Simulation summary

With LDA, we obtain for C₆H₆ [#61] (+1.5% equibiaxial strain in (010)) a calculated band gap of 4.3 eV. When unstrained C6H6 (Pbca) is measured, the band gap is 8.0 eV (upper end of the quoted range of measured gaps).
Calculations on I4̄2d ZnSnSb₂ (101)/P4₂/mnm TiO₂ (110) with r²SCAN+rVV10 with HSE06 band edges yield a valence band step from TiO₂ to ZnSnSb₂ of 2.98 eV and a conduction band step from TiO₂ to ZnSnSb₂ of -0.03 eV.
With r²SCAN+rVV10 with HSE06 band edges, we obtain for the 2D heterostructure phosphorene/PtTe₂ (remark: this method failed a lab check: barrier for holes) a valence band step from phosphorene to PtTe₂ of 0.730 eV.
Calculations on post-perovskite F₃MgNa with r2SCAN yield a rate of change of the band gap with pressure of 97.2 meV/GPa, a calculated bandgap volume deformation potential αV of -6.87 eV, a calculated volume deformation potential of the minimum direct band gap of -6.87 eV and a bulk modulus of 70.6 GPa. As measured, it has a bulk modulus of 54 GPa (powder, high-pressure XRD equation of state extrapolated to zero pressure).